Crystal  Space group  System  Theory  Remark  Result  experimental value
Nb2As3P  Cm  -  DFT-PBEsol  -  ρ 7.136 g/cm³; avg. NN distance r_NN 2.534 Å; unit cell dimension a 9.228 Å; b lattice parameter 3.338 Å; c 7.682 Å; interaxial angle β in the conventional cell 119.7 degrees  -
L12 Pt3Zn  -  -  DFT-PBEsol  -  formation energy from the elements -0.3 eV per atom  -
aluminum arsenate (AlAsO4)  I-4  -1% uniaxial strain along [001]  DFT-PBEsol  -  static dielectric constant κ 4  -
radium carbonate (RaCO3)  Pmmn  -  DFT (r2SCAN)  -  V/N 14 Å^3/atom  -
Ra2MnCl6  P-3  -  r²SCAN+U  -  ρ 4.87 g/cm³  -
LiTl3F6  Fm-3m  -  DFT (r2SCAN)  -  ρ 7.97 g/cm³; ΔE vs. competing phases 10 meV/atom; E_coh per atom 3.54 eV per atom  -
V2TcSi  Ama2  compare: mixture  BEEF-vdW against the same mixture  -  BEEF-vdW energy relative to the mixture of competing phases -22 meV/atom  -
zinc-blende indium phosphide  -  -  DFT-PBEsol  -  V/N 25 Å^3/atom  volume 25.03 Å³/atom (diffraction)
YP6  Pm-3m  -  DFT (LDA)  -  wavenumber of the lowest-lying optical phonon at the Brillouin zone centre (negative if imaginary) -179.9 cm-1  -
NiCo2Cl6  P-3m1  -  r²SCAN+U  -  formation energy from the elements -1.1 eV per atom  -
ZnTe grown at 700 °C and anion share 0.5 with P and S doping concentrations of 10^17.5 and 10^17.5 cm⁻³  -  -  VASP (PBEsol)  an upper limit  base-10 logarithm of the compensating charge per cubic centimeter 12  -
BaHfV2O8  C2/m  -  DFT (r2SCAN)  -  ρ 4.62 g/cm³; ΔE vs. competing phases -11 meV/atom; E_coh per atom 6.47 eV per atom  -
galena (PbS)  Fm-3m  started as Pmmn  DFT-PBEsol  -  V/N 26 Å^3/atom  volume 25.98 Å³/atom (200 K, diffraction)
NaBaN  P4/mmm  -  DFT (r2SCAN)  -  ρ 3.76 g/cm³; E_coh per atom 2.72 eV per atom; electronic density of states at the Fermi level N(E_F) 0.661 per eV per atom  -
ordered Sn0.25Ge0.75Te  R3m  -  hybrid DFT (HSE06)  -  theoretical minimum vertical gap between the valence and conduction bands 0.22 eV  -
Cs3W2NCl10  I4/mmm  -  r²SCAN+U+rVV10  -  ρ 3.92 g/cm³; ΔE vs. competing phases 52 meV/atom  -
Ag4SrCu2O8  I4/mmm  -  DFT (r2SCAN)  -  ρ 5.53 g/cm³; ΔE vs. competing phases 107 meV/atom; E_coh per atom 3.60 eV per atom; electronic density of states at the Fermi level N(E_F) 0.44 per eV per atom  -
LiRh2Al  Fm-3m  -  DFT (r2SCAN)  -  formation energy from the elements -0.7 eV per atom  -
TiNbSi2  Immm  (010) surface, 4.5 Å film  rev-vdW-DF2  -  theoretical band gap 0.0 eV  -
Mn3Sn  Cmcm  -  DFT (r2SCAN)  the magnetic order is undecided  magnetization M 0.0 μB/atom  -
BiPoF  R-3m  -  vdW-DF-cx  -  theoretical band gap 0.7 eV  -
beta-hafnium  -  -  DFT-PBEsol  -  mean density of states in a window of roughly ±0.2 eV centred on E_F 1.758 states/eV per atom; average electron speed at the Fermi level 4.167 10⁵ m/s; structural energy difference ΔE relative to the hcp phase 170.6 meV/atom  -
Cu3Au-type Pt3In  -  -  DFT (r2SCAN)  -  V/N 16 Å^3/atom  volume 15.86 Å³/atom (diffraction)
ordered Na0.5Li0.5ScHf2O6  Pm  -  MACE-MPA-0 (machine-learned potential)  -  V/N 12 Å^3/atom  -
LiCuO2  C2/m  no spin  DFT (r2SCAN)  -  V/N 9 Å^3/atom  -
MnCoP  P-62m  -  DFT (r2SCAN)  -  largest site-resolved magnetic moment 3.15 Bohr magnetons; magnitude of the spin polarisation of the Fermi-level density of states 49 %; lowest energy among non-FM spin configurations, referenced to FM 8.5 meV per magnetic atom  -
LiAlS2  Pna21  -  hybrid DFT (HSE06)  -  theoretical band gap 5.3 eV  -
FeMo2O7  P-1  -  r²SCAN+U  -  magnetization M 0.4 μB/atom  -
zinc-blende cadmium selenide  -  -2.4% uniaxial strain along [001]  HSE06@PBE  -  theoretical band gap 1.3 eV  unstrained CdSe (sphalerite, F-43m): band gap 1.7 eV (300 K, direct)
Tl2MoCl6  I4/mmm  -  r²SCAN+U+rVV10  -  magnetization M 0.0 μB/atom  -
BaSrIn4P4  P-3m1  -  DFT (r2SCAN)  -  ρ 4.92 g/cm³; ΔE vs. competing phases 3 meV/atom; E_coh per atom 3.47 eV per atom  -
BaSi2B2O8  Pnma  -  DFT (r2SCAN)  -  high-frequency relative permittivity 2.74; frequency of the lowest-lying optical mode 76 cm-1; highest zone-centre vibrational frequency including the LO shift 1218 cm-1; 1/ε_∞ − 1/ε_0 0.224  -